HSE run on C20H16N6O8S2 (P-1) finished: calculated minimum direct band gap = 2.25 eV, calculated band-gap energy (incl. SOC) = 2.25 eV
HSE run on ZrSnF6 (P2/c) finished: calculated minimum direct band gap = 5.03 eV, calculated band-gap energy (incl. SOC) = 4.99 eV, calculated minimum direct band gap with spin-orbit coupling = 4.99 eV
HSE run on Ga4SbAs3 (P-43m) finished: calculated minimum direct band gap = 0.83 eV [expt.: GaAs0.75Sb0.25 (alloy, F-43m): band gap = 1.08 eV (film, 300 K, photoemission)]
r2SCAN+rVV10 run on ordered CdTe₀.₈Se₀.₂ (#160) finished: calculated minimum direct band gap = 0.82 eV [expt.: CdTe0.8Se0.2 (alloy, F-43m): band gap = 1.43 eV (photoluminescence)]
HSE run on Li3WF7 (R3m) finished: calculated minimum direct band gap = 3.32 eV
r²SCAN run on W2O3(PO4)2 (Pnnm) finished: calculated minimum direct band gap = 2.86 eV, calculated band-gap energy (incl. SOC) = 2.78 eV
r²SCAN run on LuAl₃O₆ (#33) finished: calculated minimum direct band gap = 5.12 eV
HSE run on Ag2Ga2TeS3 (C2) finished: calculated minimum direct band gap = 1.95 eV, calculated band-gap energy (incl. SOC) = 1.90 eV
HSE run on pyrophosphoryl fluoride (P₂O₃F₄) (#54) finished: calculated minimum direct band gap = 7.80 eV, calculated band-gap energy (incl. SOC) = 7.80 eV
HSE run on HPC-bismuth oxide finished: calculated minimum direct band gap = 2.70 eV, calculated band-gap energy (incl. SOC) = 2.30 eV, calculated minimum direct band gap with spin-orbit coupling = 2.53 eV [expt.: Bi2O3 (α, P21/c): band gap = 2.84 eV (powder); Bi2O3 (β, tetragonal, P-421c): band gap = 2.58 eV]
HSE run on Ga₃AsTe₃ (#8) finished: calculated minimum direct band gap = 0.40 eV, calculated band-gap energy (incl. SOC) = 0.31 eV, calculated minimum direct band gap with spin-orbit coupling = 0.31 eV
GW (G₀W₀@r2SCAN) run on LiSbS2 (C2/c) finished: calculated minimum direct band gap = 1.30 eV, VBM quasiparticle weight Z = 0.76, Z factor at the conduction band edge = 0.78, calculated band-gap energy (incl. SOC) = 1.19 eV, calculated minimum direct band gap with spin-orbit coupling = 1.19 eV